First-principles data

When manganese disulfide (MnS$_{2}$) (P6$_{3}$mc, #186) (parallel spin alignment) is calculated with LDA, the volume per atom is 15 Å3/atom. Experimentally, MnS2 (Pa-3) has a volume of 18.76 Å³/atom (diffraction).
When Nb$_{5}$Ag (Cmmm, #65) (+1.5% strain applied along the [100] axis) is calculated with PBEsol, the softest optical mode frequency at q = 0 (negative if unstable) is 93.84 cm-1.
We ran r2SCAN+U and HSE06 on BaCo$_{2}$(PO$_{4}$)$_{2}$ (P$\bar{3}$, #147) and found that its high-frequency dielectric constant ε$_{∞}$ is 2.60, its ionic part of the relative permittivity is 6.15, its refractive index is 1.61, its birefringence is 0.004, its below-bandgap Fresnel reflectance is 0.055 and its electronic polarisability is 16.6 Å³ per formula unit.
We ran AM05 on Fe$_{3}$Ga (Immm, #71) and found that its computed energy gap is 0.0 eV.
When NaLiTaNbTe$_{4}$ (C2/m, #12) is calculated with PBEsol, the volume per atom is 23 Å3/atom.
When the W(111)–1L ZrS$_{2}$ interface is calculated with r2SCAN+rVV10 with HSE06 band edges (remark: the sheet didn't stay whole; this method failed a lab check: a barrier's change between two contacts, against spectra), the electron barrier height is 0.551 eV and the hole barrier height is 1.435 eV.
When MoH$_{5}$C$_{9}$O$_{3}$F$_{3}$ (P1, #1) is calculated with r2SCAN+rVV10, the ΔE(VB1–VB2) is 0.17 eV.
We ran r²SCAN on La2Ga4Al3 (Cmce) and found that its optical absorption per unit volume of a small spherical particle in water between 400 and 700 nm is 11 μm²/μm³ and its optical absorption per unit volume of a small spherical particle in water between 700 and 1350 nm is 3.2 μm²/μm³.
When Sc$_{6}$HfZr (P$\bar{1}$, #2) ((2,2) superlattice) is calculated with PET-OMAD-S (machine-learned potential), the volume per atom is 23 Å3/atom.
When Y$_{2}$NiIr$_{4}$Ge$_{3}$ (P$\bar{4}$m2, #115) is calculated with r²SCAN, the magnitude of the spin contribution to the nickel magnetic moment in the presence of SOC is 0.34 μ_B and the total spin moment M$_{spin}$ with spin–orbit coupling (SOC) is 0.42 μB per formula unit.
When InSnSe$_{2}$ (R$\bar{3}$m, #166) is calculated with r2SCAN+rVV10, the product of resistivity and electron mean free path along the least favourable axis is 15.5 ×10⁻¹⁶ Ω m².
We ran PET-MAD-S 1.6+D3(BJ) (machine-learned potential) on Na$_{3}$LuCl$_{6}$ (R3, #146) and found that its softest optical mode frequency at q = 0 (negative if unstable) is 78.66 cm-1.
We ran r²SCAN on MgRhAl$_{5}$ (P4/mmm, #123) and found that its plasma frequency ω$_{p}$ is 5.24 eV, its √⟨v_F²⟩ is 7.55 ×10⁵ m/s, its ρλ is 14.6 ×10⁻¹⁶ Ω m², its plasma frequency along the direction where it is lowest is 5.20 eV, its ω$_{p}$,max is 5.32 eV and its electrical resistivity times electron mean free path (ρ·λ) for transport along the best axis is 13.3 ×10⁻¹⁶ Ω m².
We ran r²SCAN on WMn$_{2}$B (Cmcm, #63) and found that its plasma frequency ω$_{p}$ is 2.88 eV, its √⟨v_F²⟩ is 2.79 ×10⁵ m/s, its ρλ is 17.5 ×10⁻¹⁶ Ω m², its plasma frequency along the direction where it is lowest is 2.07 eV, its ω$_{p}$,max is 3.68 eV and its electrical resistivity times electron mean free path (ρ·λ) for transport along the best axis is 11.5 ×10⁻¹⁶ Ω m².
We ran r2SCAN with HSE06 band edges on a silicon vacancy (V$_{Si}$) in wurtzite-derived beryllium silicon nitride and found that its (3-/4-) level relative to the valence band maximum is 4.56 eV and its (3-/4-) level's depth below the conduction band minimum is 1.95 eV.
When trirutile zinc tantalate is calculated with r2SCAN+rVV10, corrected for spin-orbit coupling, the E$_{form}$ is -2.8 eV atom⁻¹.
When MnCuAu2 (I4/mmm) is calculated with r²SCAN, the E$_{form}$ is -0.2 eV atom⁻¹.
We ran r2SCAN+D3(BJ) on MgAg$_{2}$SiS$_{4}$ (I$\bar{4}$2m, #121) (at p = 4 GPa) (remark: without LO-TO splitting) and found that its ω$_{max}$(Γ) is 541 cm-1.
When Sn$_{5}$O$_{2}$(PO$_{4}$)$_{2}$ (P$\bar{1}$, #2) is calculated with r²SCAN, the centre of the most intense infrared absorption band is 994 cm-1, the infrared intensity I$_{IR}$ of the strongest IR-active phonon is 2113 km/mol, the total IR intensity is 15087 km/mol and the max. polar LO freq. is 1107 cm-1.
When zirconium trisulfide (ZrS$_{3}$) (P2$_{1}$/m, #11) (-1% strain applied along the [100] axis) is calculated with HSE06+D3, the volume per atom is 21 Å3/atom.
We ran r²SCAN on Cu$_{3}$Cr$_{4}$Se$_{8}$ (Imm2, #44) and found that its volume per atom is 20 Å3/atom.
When Au$_{2}$Sn$_{3}$ (R$\bar{3}$c, #167) is calculated with HSE06, the computed energy gap is 0.0 eV.
We ran r²SCAN on Sc6AuSb2 (P-62m) and found that its D(E$_{F}$) with spin-orbit interaction is 0.65 per eV per atom.
We ran r²SCAN on VGe (P2$_{1}$3, #198) and found that its volume per atom is 14 Å3/atom.
We ran HSE06+BSE on scheelite-type yttrium orthovanadate (-4.5% [001] uniaxial strain, lateral dimensions fixed) and found that its binding energy of the first direct exciton is 0.944 eV, its energy of the lowest optically active exciton is 3.822 eV and its refractive index n at 589 nm with electron-hole interaction is 2.290. In the lab, unstrained YVO4 (zircon type, I41/amd) shows a refractive index of 1.98 (at 589 nm, synthetic).
When zirconium disilicide (ZrSi$_{2}$) (P6$_{2}$22, #180) is calculated with HSE06, the volume per atom is 16 Å3/atom. Experimentally, ZrSi2 (Cmcm) has a volume of 16.71 Å³/atom (diffraction).
When MnPt12Zn3 (P4/mmm) is calculated with r²SCAN, the Mn 3d PDOS at E$_{F}$ (states/eV/Mn atom) is 0.26, the Pt 5d PDOS at E$_{F}$ (states/eV/Pt atom) is 0.82 and the Zn 3d PDOS at E$_{F}$ (states/eV/Zn atom) is 0.015.
We ran r²SCAN on Ag3BiS3 (R3c) and found that its volume per atom is 23 Å3/atom.
We ran r2SCAN+rVV10 on Ag$_{2}$TaSe$_{4}$ (P$\bar{4}$2m, #111) and found that its unscreened free-carrier plasma energy ħω_p is 2.07 eV, its solar absorptivity of the opaque material is 77 %, its T$_{lum}$ (film thickness 10 nm) is 85 %, its energy width ΔE of the hyperbolic window is 0.00 eV and its average interband contribution to Im(ε) in the 800–2500 nm range is 2.2.
We ran PBEsol+DMFT at 600 K with a fixed double counting, paramagnetic on CoBe$_{4}$Ga (F$\bar{4}$3m, #216) (double counting: fixed, bands: pbesol, kelvin: 600) and found that its DMFT-calculated electronic gap of the paramagnet is 0.0 eV, its DMFT long-time local moment along one axis in the paramagnetic state, maximum over sites is 0.03 μ_B and its max. local √⟨m_z²⟩ (DMFT) is 1.31 μ_B.
We ran r2SCAN+U on Ba$_{3}$Mn$_{2}$IrO$_{9}$ (R$\bar{3}$m, #166) and found that its pressure coefficient of the band gap dE_g/dP is -5.3 meV/GPa, its computed volume deformation potential of the band gap a$_{V}$ is 0.58 eV, its computed derivative of the smallest direct gap with respect to ln V is 0.59 eV, its logarithmic derivative of the magnetic moment with respect to volume is 0.47 and its bulk modulus B is 109 GPa.
When Ni4IrPt3 (C2/m) is calculated with r²SCAN, the net magnetic moment μ is 0.7 Bohr magnetons per atom.